First-principles data

Experiment gives LaFe2Ge2 (I4/mmm) a band gap of 0 eV (a metal, no gap) and a Sommerfeld coefficient of 36 mJ/(mol K²) (from the heat capacity). According to PBEsol+DMFT at 600 K with a fixed double counting, paramagnetic, LaFe2Ge2 (I4/mmm, no. 139) (double counting: fixed, bands: pbesol, kelvin: 600) has a DMFT gap in the paramagnetic phase of 0.0 eV, a correlation-induced mass enhancement calculated with DMFT of 3.40, a Sommerfeld parameter γ per f.u. in dynamical mean-field theory (DMFT) of 46.0 mJ/(mol K²), a largest long-lived local moment of the paramagnet along a single axis from dynamical mean-field theory of 1.67 Bohr magnetons and a largest DMFT instantaneous local moment m_inst along the spin quantisation axis of 2.30 Bohr magnetons.

Measurements on VC0.5 (alloy, orthorhombic, Pbcn) find a band gap of 0 eV (a metal, no gap) and a Sommerfeld coefficient of 2.27 mJ/(mol K²). At the PBEsol+DMFT at 600 K with a fixed double counting, paramagnetic level, α-vanadium hemicarbide shows a DMFT gap in the paramagnetic phase of 0.0 eV, a correlation-induced mass enhancement calculated with DMFT of 1.23, a Sommerfeld parameter γ per f.u. in dynamical mean-field theory (DMFT) of 4.6 mJ/(mol K²), a largest DMFT instantaneous local moment m_inst along the spin quantisation axis of 1.80 Bohr magnetons and a largest long-lived local moment of the paramagnet along a single axis from dynamical mean-field theory of 0.12 Bohr magnetons.

Experiment gives TiN (Fm-3m) a band gap of 0 eV (rock-salt (B1), a metal, no gap) and a Sommerfeld coefficient of 3.3 mJ/(mol K²) (B1, low-temperature specific heat). According to r²SCAN+DMFT at 600 K with a fixed double counting, paramagnetic, rock-salt TiN (Fm-3m) has a DMFT gap in the paramagnetic phase of 0.0 eV, a correlation-induced mass enhancement calculated with DMFT of 1.18, a Sommerfeld parameter γ per f.u. in dynamical mean-field theory (DMFT) of 2.2 mJ/(mol K²), a largest DMFT instantaneous local moment m_inst along the spin quantisation axis of 1.43 Bohr magnetons and a largest long-lived local moment of the paramagnet along a single axis from dynamical mean-field theory of 0.09 Bohr magnetons.

When Cr0.3333TiS2 (alloy) is measured, the Sommerfeld coefficient is 70 mJ/(mol K²). At the PBEsol+DMFT at 600 K with J = 0.2 eV and a fixed double counting, paramagnetic level, CrTi3S6 (R-3) (j: 0.2, double counting: fixed, bands: pbesol, kelvin: 600) shows a DMFT gap in the paramagnetic phase of 0.0 eV, a correlation-induced mass enhancement calculated with DMFT of 2.45, a Sommerfeld parameter γ per f.u. in dynamical mean-field theory (DMFT) of 77.6 mJ/(mol K²), a largest long-lived local moment of the paramagnet along a single axis from dynamical mean-field theory of 1.48 Bohr magnetons and a largest DMFT instantaneous local moment m_inst along the spin quantisation axis of 2.05 Bohr magnetons.

When NiSi (Pnma) is measured, the band gap is 0 eV (metallic, no gap) and the Sommerfeld coefficient is 1.73 mJ/(mol K²). According to r²SCAN+DMFT at 600 K with a fixed double counting, paramagnetic, NiSi (Pmmn) has a DMFT gap in the paramagnetic phase of 0.0 eV, a correlation-induced mass enhancement calculated with DMFT of 1.11, a Sommerfeld parameter γ per f.u. in dynamical mean-field theory (DMFT) of 1.2 mJ/(mol K²), a largest DMFT instantaneous local moment m_inst along the spin quantisation axis of 0.94 Bohr magnetons and a largest long-lived local moment of the paramagnet along a single axis from dynamical mean-field theory of 0.02 Bohr magnetons.

As measured, Ti2Co (Fd-3m) has a band gap of 0 eV (a metal, no gap) and a Sommerfeld coefficient of 5.85 mJ/(mol K²) (by heat capacity, on a single crystal). At the PBEsol+DMFT at 600 K with J = 0 eV and a fixed double counting, paramagnetic level, Ti2Co (Fd-3m) (j: 0.0, double counting: fixed, bands: pbesol, kelvin: 600) shows a DMFT gap in the paramagnetic phase of 0.0 eV, a correlation-induced mass enhancement calculated with DMFT of 1.18, a Sommerfeld parameter γ per f.u. in dynamical mean-field theory (DMFT) of 11.0 mJ/(mol K²), a largest long-lived local moment of the paramagnet along a single axis from dynamical mean-field theory of 0.10 Bohr magnetons and a largest DMFT instantaneous local moment m_inst along the spin quantisation axis of 1.50 Bohr magnetons.

Measurements on NaFe4Sb12 (Im-3) find a band gap of 0 eV (a metal, no gap) and a Sommerfeld coefficient of 145 mJ/(mol K²) (below 14 K, from the heat capacity, on a polycrystal). At the PBEsol+DMFT at 600 K with a fixed double counting, paramagnetic level, NaFe4Sb12 (R3, no. 146) shows a DMFT gap in the paramagnetic phase of 0.0 eV, a correlation-induced mass enhancement calculated with DMFT of 2.46, a Sommerfeld parameter γ per f.u. in dynamical mean-field theory (DMFT) of 116.8 mJ/(mol K²), a largest DMFT instantaneous local moment m_inst along the spin quantisation axis of 2.24 Bohr magnetons and a largest long-lived local moment of the paramagnet along a single axis from dynamical mean-field theory of 1.63 Bohr magnetons.

When LaFe4As12 (Im-3) is measured, the band gap is 0 eV (a metal, no gap) and the Sommerfeld coefficient is 134 mJ/(mol K²) (from fit above the magnetic ordering temperature, specific heat). At the PBEsol+DMFT at 600 K with a fixed double counting, paramagnetic level, filled skutterudite LaFe4As12 (Im-3, no. 204) shows a DMFT gap in the paramagnetic phase of 0.0 eV, a correlation-induced mass enhancement calculated with DMFT of 1.33, a Sommerfeld parameter γ per f.u. in dynamical mean-field theory (DMFT) of 38.6 mJ/(mol K²), a largest DMFT instantaneous local moment m_inst along the spin quantisation axis of 1.63 Bohr magnetons and a DMFT local moment m_loc on long timescales of 0.31 Bohr magnetons.

Experimentally, Cr2GeC (Cr2AlC type, P63/mmc) has a band gap of 0 eV (a metal, no gap) and a Sommerfeld coefficient of 26.12 mJ/(mol K²) (specific heat). According to PBEsol+DMFT at 600 K with a fixed double counting, paramagnetic, MAX-phase chromium germanium carbide (double counting: fixed, bands: pbesol, kelvin: 600) has a DMFT gap in the paramagnetic phase of 0.0 eV, a correlation-induced mass enhancement calculated with DMFT of 1.50, a Sommerfeld parameter γ per f.u. in dynamical mean-field theory (DMFT) of 12.6 mJ/(mol K²), a largest long-lived local moment of the paramagnet along a single axis from dynamical mean-field theory of 0.50 Bohr magnetons and a largest DMFT instantaneous local moment m_inst along the spin quantisation axis of 1.98 Bohr magnetons.

Experimentally, HfV2 (C15 Laves (MgCu2 type), Fd-3m) has a band gap of 0 eV (a metal, no gap). Experimentally, HfV2 (Laves phase, Fd-3m) has a Sommerfeld coefficient of 65.1 mJ/(mol K²). At the PBEsol+DMFT at 600 K with a fixed double counting, paramagnetic level, HfV2 (I41/amd, no. 141) shows a DMFT gap in the paramagnetic phase of 0.0 eV, a correlation-induced mass enhancement calculated with DMFT of 1.29, a Sommerfeld parameter γ per f.u. in dynamical mean-field theory (DMFT) of 21.5 mJ/(mol K²), a largest DMFT instantaneous local moment m_inst along the spin quantisation axis of 1.95 Bohr magnetons and a largest long-lived local moment of the paramagnet along a single axis from dynamical mean-field theory of 0.47 Bohr magnetons.

Experimentally, Mo2C (Pbcn) has a band gap of 0 eV (a metal, no gap) and a Sommerfeld coefficient of 6.81 mJ/(mol K²) (α-Mo2C, orthorhombic, carbon ordered). According to r²SCAN+DMFT at 600 K with a fixed double counting, paramagnetic, orthorhombic molybdenum hemicarbide has a DMFT gap in the paramagnetic phase of 0.0 eV, a correlation-induced mass enhancement calculated with DMFT of 1.11, a Sommerfeld parameter γ per f.u. in dynamical mean-field theory (DMFT) of 3.9 mJ/(mol K²), a largest DMFT instantaneous local moment m_inst along the spin quantisation axis of 1.74 Bohr magnetons and a largest long-lived local moment of the paramagnet along a single axis from dynamical mean-field theory of 0.10 Bohr magnetons.

Experiment gives NbC0.5 (alloy, orthorhombic) a band gap of 0 eV (a metal, no gap) and a Sommerfeld coefficient of 0.839 mJ/(mol K²). At the r²SCAN+DMFT at 600 K with a fixed double counting, paramagnetic level, beta-niobium hemicarbide shows a DMFT gap in the paramagnetic phase of 0.0 eV, a correlation-induced mass enhancement calculated with DMFT of 1.08, a Sommerfeld parameter γ per f.u. in dynamical mean-field theory (DMFT) of 2.4 mJ/(mol K²), a largest DMFT instantaneous local moment m_inst along the spin quantisation axis of 1.68 Bohr magnetons and a largest long-lived local moment of the paramagnet along a single axis from dynamical mean-field theory of 0.05 Bohr magnetons.

In the lab, SrCo2P2 (I4/mmm) shows a Sommerfeld coefficient of 40 mJ/(mol K²) (roughly, from the specific heat). According to PBEsol+DMFT at 600 K with a fixed double counting, paramagnetic, ThCr2Si2-type SrCo2P2 (double counting: fixed, bands: pbesol, kelvin: 600) has a DMFT gap in the paramagnetic phase of 0.0 eV, a correlation-induced mass enhancement calculated with DMFT of 1.43, a Sommerfeld parameter γ per f.u. in dynamical mean-field theory (DMFT) of 21.4 mJ/(mol K²), a largest long-lived local moment of the paramagnet along a single axis from dynamical mean-field theory of 0.28 Bohr magnetons and a largest DMFT instantaneous local moment m_inst along the spin quantisation axis of 1.40 Bohr magnetons.

In experiments on Pd2Si (P-62m), the band gap is 0 eV (a metal, no gap) and the Sommerfeld coefficient is 1.659 mJ/(mol K²) (low-temperature specific heat). According to PBEsol+DMFT at 600 K with a fixed double counting, paramagnetic, Pd2Si (P-62m) has a DMFT gap in the paramagnetic phase of 0.0 eV, a correlation-induced mass enhancement calculated with DMFT of 1.02, a Sommerfeld parameter γ per f.u. in dynamical mean-field theory (DMFT) of 1.3 mJ/(mol K²), a largest DMFT instantaneous local moment m_inst along the spin quantisation axis of 0.73 Bohr magnetons and a largest long-lived local moment of the paramagnet along a single axis from dynamical mean-field theory of 0.00 Bohr magnetons.

In the lab, TiB2 (P6/mmm) shows a band gap of 0 eV (a metal, no gap) and a Sommerfeld coefficient of 1.08 mJ/(mol K²). According to PBEsol+DMFT at 600 K with a fixed double counting, paramagnetic, hexagonal titanium diboride has a DMFT gap in the paramagnetic phase of 0.0 eV, a correlation-induced mass enhancement calculated with DMFT of 1.10, a Sommerfeld parameter γ per f.u. in dynamical mean-field theory (DMFT) of 1.1 mJ/(mol K²), a largest DMFT instantaneous local moment m_inst along the spin quantisation axis of 1.56 Bohr magnetons and a largest long-lived local moment of the paramagnet along a single axis from dynamical mean-field theory of 0.00 Bohr magnetons.

When YCoC (P42/mmc) is measured, the band gap is 0 eV (a metal, no gap) and the Sommerfeld coefficient is 14.01 mJ/(mol K²). According to PBEsol+DMFT at 600 K with a fixed double counting, paramagnetic, YCoC (P42/mmc) (double counting: fixed, bands: pbesol, kelvin: 600) has a DMFT gap in the paramagnetic phase of 0.0 eV, a correlation-induced mass enhancement calculated with DMFT of 2.35, a Sommerfeld parameter γ per f.u. in dynamical mean-field theory (DMFT) of 22.3 mJ/(mol K²), a largest long-lived local moment of the paramagnet along a single axis from dynamical mean-field theory of 0.71 Bohr magnetons and a largest DMFT instantaneous local moment m_inst along the spin quantisation axis of 1.55 Bohr magnetons.

Measurements on CaVO3 (Pnma) find a Sommerfeld coefficient of 9.25 mJ/(mol K²) (below 20 K, by heat-pulse calorimetry, on a polycrystal). According to PBEsol+DMFT at 600 K, paramagnetic, orthorhombic perovskite CaVO3 (double counting: following, kelvin: 600) has a DMFT gap in the paramagnetic phase of 0.0 eV, a correlation-induced mass enhancement calculated with DMFT of 2.00, a Sommerfeld parameter γ per f.u. in dynamical mean-field theory (DMFT) of 12.8 mJ/(mol K²), a largest long-lived local moment of the paramagnet along a single axis from dynamical mean-field theory of 0.50 Bohr magnetons and a largest DMFT instantaneous local moment m_inst along the spin quantisation axis of 1.57 Bohr magnetons.